Computed values

| crystal | space group | system | method | remark | ω_max(Γ) [cm^-1] | observed |
|---|---|---|---|---|---|---|
| antifluorite magnesium stannide | - | 1 GPa | r2SCAN meta-GGA | without LO-TO splitting | 232 | Mg2Sn (antifluorite, Fm-3m) at ambient pressure: highest zone-centre phonon 221 cm⁻¹ (ceramic, 300 K, Raman spectroscopy) |
| B2 cobalt aluminide | - | 6 GPa | DFT-LDA | without LO-TO splitting | 364 | - |
| rock-salt niobium carbide | Fm3̄m, cubic | biaxially strained by +0.8% in the (111) plane | PET-OMat-S (machine-learned potential) | without LO-TO splitting | 473 | unstrained NbC (Fm-3m): zone-centre TO phonon 17 THz (zone-centre optical mode, TO and LO not distinguished) |
| tetragonal HfZr₃N₄ | I4/mmm, tetragonal | - | r2SCAN meta-GGA | without LO-TO splitting | 501 | - |
| cubic calcium fluoride (CaF₂) | Fm3̄m, cubic | - | DFT (PBEsol) | without LO-TO splitting | 320 | highest zone-centre phonon 323 cm⁻¹ (fluorite, single crystal, 300 K, Raman spectroscopy) |
| delafossite CuRhO2 | R-3m | - | MACE-MPA-0 (machine-learned potential) | without LO-TO splitting | 567 | - |
| monoclinic CsRb₂LuF₆ | P2₁, monoclinic | - | r2SCAN meta-GGA | without LO-TO splitting | 478 | - |
| matlockite-type SrFCl | P4/nmm | - | PET-OMAD-S (machine-learned potential) | without LO-TO splitting | 305 | - |
| BaMg2Sb2 | P-3m1 | - | PET-OMAD-S (machine-learned potential) | without LO-TO splitting | 230 | - |
| tetragonal Ga₃AlP₄ | I4̄2m, tetragonal | - | DFT (PBEsol) | without LO-TO splitting | 438 | - |
| tetragonal TiWIrCu | P4mm, tetragonal | - | PET-OMAD-S (machine-learned potential) | without LO-TO splitting | 278 | - |
| monoclinic Ac₂MgZrO₆ | P2₁/m, monoclinic | - | r2SCAN meta-GGA | without LO-TO splitting | 730 | - |
| TaW2MoS8 | P3m1 | - | GFN1-xTB (tight binding) | without LO-TO splitting | 446 | - |
| zinc-blende aluminum phosphide | F4̄3m, cubic | - | DFT (PBEsol) | without LO-TO splitting | 435 | zone-centre TO phonon 54.6 meV (300 K) |
| trigonal AuAg₂In | P3̄m1, trigonal | - | r2SCAN meta-GGA | without LO-TO splitting | 160 | - |
| NaGeP | P63mc | - | r2SCAN+rVV10 | without LO-TO splitting | 378 | - |